First-principles data

[r2SCAN+U] WMo₂O₆ (P4₂/mnm): ΔEf = -2.1 eV/atom
[HSE06+SOC] Tl₂TeCl₆ (Fm3̄m), p-type transport: 900 K Seebeck coefficient when doped to 1e+18 carriers per cubic centimeter = 791 μV/K, 900 K Seebeck coefficient when doped to 1e+19 carriers per cubic centimeter = 592 μV/K, 900 K Seebeck coefficient when doped to 1e+20 carriers per cubic centimeter = 393 μV/K, 900 K Seebeck coefficient when doped to 1e+21 carriers per cubic centimeter = 189 μV/K
[r2SCAN meta-GGA] ZnSc2(SeO3)4 (Pc): minimum Se–O interatomic distance = 1.66 Å, minimum Zn–O interatomic distance = 1.99 Å, minimum Sc–O interatomic distance = 2.02 Å
[r2SCAN meta-GGA] TaMn₃Ni₁₂ (P4/mmm): average atomic basin volume of tantalum from Bader analysis = 12.2 Å³, average atomic basin volume of manganese from Bader analysis = 10.2 Å³, average atomic basin volume of nickel from Bader analysis = 11.7 Å³
[r2SCAN shifted to the HSE06 gap] NaDyS₂ (R3̄m): no(589 nm) = 2.35, refractive index nc at 589 nm = 2.22
[r2SCAN meta-GGA] Mn2Si (I4/mmm): imaginary dielectric function ε2 (interband only) at 0.5 eV = 44, imaginary dielectric function ε2 (interband only) at 0.75 eV = 48, imaginary dielectric function ε2 (interband only) at 1 eV = 35, imaginary dielectric function ε2 (interband only) at 1.25 eV = 35, imaginary dielectric function ε2 (interband only) at 1.5 eV = 27, imaginary dielectric function ε2 (interband only) at 2 eV = 23
[r2SCAN+rVV10 with HSE06 band edges] MgB₂(0001)/SrO(100) (remark: this method failed a lab check: a barrier's change between two metals on one substrate): electron barrier height = 2.50 eV, hole barrier height = 2.27 eV
[HSE06 hybrid DFT] alpha-quartz GeO2 (P3121), Si on Ge's site next to Y on Ge's site (remark: Si_Ge–Y_Ge can rearrange into a lower defect): total magnetic moment in charge state 0 = 1 μ_B, total magnetic moment in charge state -1 = 0 μ_B
[r2SCAN meta-GGA] ZnGaAlF6 (P312): refractive index n⊥ for polarisation normal to c = 1.539, n (E ∥ c) = 1.547
[r2SCAN meta-GGA] 2H-WTe₂, inner-shell 3d electrons of Te atoms, reference: NiTe2, in space group 164: binding energy with respect to the top of the valence band = 572.63 eV, XPS binding energy shift = 0.01 eV, initial-state contribution to the core-level shift = -0.76 eV, BE shift due to core-hole screening = 0.77 eV
[anisotropic Eliashberg theory in r2SCAN] Nb₆SiSb (F4₁32): superconducting transition temperature from anisotropic Eliashberg theory with the r2SCAN functional = 8.6 K
[r2SCAN meta-GGA] O'3-NaNiO₂ (C2/m): bulk modulus B0 = 131 GPa [lab value: bulk modulus 119.6 GPa (monoclinic Jahn-Teller distorted layered, 290 K, high-pressure neutron powder diffraction)]
[r2SCAN+rVV10] TaB₂(101̄1)/Gd₂O₃(110) interface: closest atomic contact across the interface = 1.47 Å, interface dipole Δ = 2.32 eV
[HSE06 hybrid DFT] CaPd₂As₂ (P4/mmm): calculated bandgap energy = 0.0 eV [lab value: CaPd2As2 (ThCr2Si2 type, collapsed tetragonal, I4/mmm): band gap 0 eV (a metal, no gap)]
[r2SCAN meta-GGA] MgNbN₂ (I4₁/amd): cell volume per atom = 10 Å3/atom
[HSE06 hybrid DFT] FrSc₅S₈ (C2/m): calculated smallest valence-to-conduction band separation at the same k-point = 2.71 eV, calculated Eg^SOC = 2.53 eV, calculated SOC-corrected minimum direct gap = 2.70 eV